{"formula": "Mg4NiPt5", "sg": "P4/mmm", "xc": "DFT-r2SCAN", "Ni–Pt nearest-neighbor distance [Å]": 2.60, "Mg–Pt nearest-neighbor distance [Å]": 2.73}
{"formula": "LaCo2Ge2", "sg": "I4/mmm", "case": "(105) surface plane", "xc": "DFT-r2SCAN", "work function φ [eV]": 3.40}
{"formula": "Rb2Pb2AsBi", "sg": "P3m1", "xc": "DFT-PBEsol", "stiffness matrix element C44 [GPa]": 12.49, "max. Γ phonon freq. (computed cell) [cm-1]": 157.5, "median energy of optical transitions [eV]": 2.011, "Poisson's ratio (Voigt–Reuss–Hill average)": 0.269, "longitudinal wave velocity of the polycrystalline aggregate [km/s]": 2.355, "transverse elastic wave velocity in the polycrystal [km/s]": 1.324}
{"formula": "Rb2MgNp2S6", "sg": "C2/m", "xc": "r2SCAN+rVV10", "formation energy from the elements [eV per atom]": -1.75}
{"formula": "BaNb2O6 (barium metaniobate)", "sg": "Pbam", "case": "Pb replacing Nb (Pb_Nb), with 25% lead", "experimental value": "undoped BaNb2O6 (C2221): band gap = 3.84 eV (powder, diffuse reflectance)", "xc": "DFT-PBEsol", "remark": "doubtful: the moment doesn't fit the electron count, so bands are partly filled on this k-mesh", "computed maximum bandgap in the neighbourhood of the Fermi energy [eV]": 1.463, "computed HOMO-LUMO gap [eV]": 0.000}
{"formula": "C24H32CuN4O6", "sg": "P-1", "xc": "r2SCAN+rVV10", "modulus of rigidity [GPa]": 5.9, "Young's modulus (Y) [GPa]": 15.8, "Poisson's ratio (μ)": 0.33, "D_calc [g/cm^3]": 1.51, "bulk modulus (K) [GPa]": 13.7, "universal anisotropic index": 5.6}
{"formula": "Ag3Hg2In3Te8", "sg": "P-4", "xc": "r2SCAN+rVV10", "total magnetic moment per atom [Bohr magnetons per atom]": 0.00}
{"formula": "Nb3Sb2Te5", "sg": "I-43m", "xc": "r2SCAN with spin–orbit coupling", "remark": "The undoped crystal's own electrons and holes change the coefficient by 10 μV/K or more up to 10¹⁹ per cm³ at 900 K, and the second set's often at heavier doping and lower temperature too. Those values hang on the gap, and on giving electrons and holes the same relaxation time. r2SCAN usually makes a gap too narrow. HSE06 gives these bands a gap of 1.17 eV", "Seebeck coefficient at zero doping and T = 600 K [uV/K]": -46, "Seebeck coefficient at zero doping and T = 900 K [uV/K]": 70}
{"formula": "Cu2HgSnSe3S", "sg": "Cm", "case": "Al interstitial (Al_i)", "xc": "a hydrogen-like model (on r2SCAN's band mass)", "remark": "a hydrogen-like estimate", "defect donor level below the conduction band edge [eV]": 0.01, "ionisation energy of the defect's deepest level with respect to the closer band edge [eV]": 0.05}
{"formula": "Zr12In3Al", "sg": "P4/mmm", "xc": "DFT-r2SCAN", "unscreened Drude plasma energy [eV]": 3.38, "lowest bare plasma energy over all polarisations [eV]": 3.24, "ħω of the lowest plasmon [eV]": 15.83, "plasmonic quality factor −ε1/ε2 at 633 nm": 0.02, "solar absorptance αs (opaque) [%]": 38, "fraction of daylight transmitted by a 10-nm-thick film [%]": 20}
{"formula": "BaAg2GeSe4", "sg": "I222", "case": "p-type transport", "xc": "r2SCAN with spin–orbit coupling", "remark": "The undoped crystal's own electrons and holes change the coefficient by 10 μV/K or more up to 10¹⁸ per cm³ at 600 K and up to 10¹⁹ at 900 K, and the second set's often at heavier doping and lower temperature too. Those values hang on the gap, and on giving electrons and holes the same relaxation time. r2SCAN usually makes a gap too narrow. HSE06 gives these bands a gap of 0.93 eV", "thermoelectric power (TEP) at 600 K with doping of 1e+18 per cubic centimetre [uV/K]": 360, "thermoelectric power (TEP) at 600 K with doping of 1e+19 per cubic centimetre [uV/K]": 269, "thermoelectric power (TEP) at 600 K with doping of 1e+20 per cubic centimetre [uV/K]": 106}
{"formula": "double perovskite Sr2InTaO6", "case": "Ni replacing Ta (Ni_Ta)", "xc": "r2SCAN with HSE06 band edges", "charge-state transition level (−2/−3) referenced to the VBM [eV]": 3.04, "charge-state transition level (−2/−3) under the CBM [eV]": 2.80}
{"formula": "Ca0.65Sr0.35MoO4", "sg": "I41/a", "case": "random solid solution", "xc": "DFT-HSE06", "Ec(k ≈ (0.35, 0.54, 0)) − E_VBM [eV]": 5.29}
{"formula": "Y3Ag4Zn2", "sg": "Amm2", "xc": "DFT-r2SCAN", "unscreened Drude plasma energy [eV]": 4.18, "lowest bare plasma energy over all polarisations [eV]": 3.49, "ħω of the lowest plasmon [eV]": 11.62, "plasmonic quality factor −ε1/ε2 at 633 nm": 0.02, "solar absorptance αs (opaque) [%]": 36, "fraction of daylight transmitted by a 10-nm-thick film [%]": 26}
{"formula": "ZrNi4Sn", "sg": "F-43m", "xc": "DFT-PBEsol", "bulk modulus K [GPa]": 187}
{"formula": "CoGeO3 (cobalt metagermanate)", "sg": "R-3", "xc": "r2SCAN+U", "Ge–O nearest-neighbor distance [Å]": 1.87, "Co–O nearest-neighbor distance [Å]": 2.02}
{"formula": "Ru3ZnSi2", "sg": "P4/mmm", "case": "(110) surface plane, 8.2 Å thick film", "xc": "MS-PBEl", "density of electronic states g(E) within roughly 0.2 eV on either side of the Fermi level [states/eV per atom]": 0.703}
{"formula": "La4NTeSe2", "sg": "Cmcm", "xc": "r2SCAN+rVV10", "formation energy from the elements [eV per atom]": -1.94}
{"formula": "HfIr3B4", "sg": "P63/m", "case": "conduction-band electrons", "xc": "r2SCAN with spin–orbit coupling", "remark": "The undoped crystal's own electrons and holes change the coefficient by 10 μV/K or more up to 10²¹ per cm³ at 300 K, up to 10²¹ at 600 K and up to 10²¹ at 900 K, and the second set's often at heavier doping and lower temperature too. Those values, of which some even have their sign reversed, hang on the overlap, and on giving electrons and holes the same relaxation time. r2SCAN can close a real gap. HSE06 gives these bands no gap", "thermoelectric power (TEP) at 300 K with doping of 1e+18 per cubic centimetre [uV/K]": 0, "thermoelectric power (TEP) at 300 K with doping of 1e+19 per cubic centimetre [uV/K]": 0, "thermoelectric power (TEP) at 300 K with doping of 1e+20 per cubic centimetre [uV/K]": 1, "thermoelectric power (TEP) at 300 K with doping of 1e+21 per cubic centimetre [uV/K]": 9}
{"formula": "LaCrAs2", "sg": "R-3m", "xc": "DFT-r2SCAN", "Cr–As nearest-neighbor distance [Å]": 2.65, "La–As nearest-neighbor distance [Å]": 3.01}
{"formula": "GaN covered by amorphous Hf0.8Si0.2O1.71N0.19", "xc": "DFT-r2SCAN", "remark": "a learned potential made the glass", "density of the dielectric [g/cm^3]": 7.702, "ε_inf (insulator)": 3.926}
{"formula": "Tl3Ga9O2S13", "sg": "P-6", "xc": "DFT-r2SCAN", "wavenumber ν̃ of the most intense IR line [cm-1]": 611, "IR intensity of the most intense mode [km/mol]": 2625, "sum of infrared (IR) band intensities [km/mol]": 10150, "maximum polar-mode LO frequency ωLO [cm-1]": 630}
{"formula": "V4ZnAl", "sg": "P4/mmm", "xc": "DFT-r2SCAN", "average volume per atom [Å^3/atom]": 14.0}
{"formula": "Ba4MnSn3O12", "sg": "Im-3m", "xc": "r2SCAN+U and HSE06", "static εr": 23.2}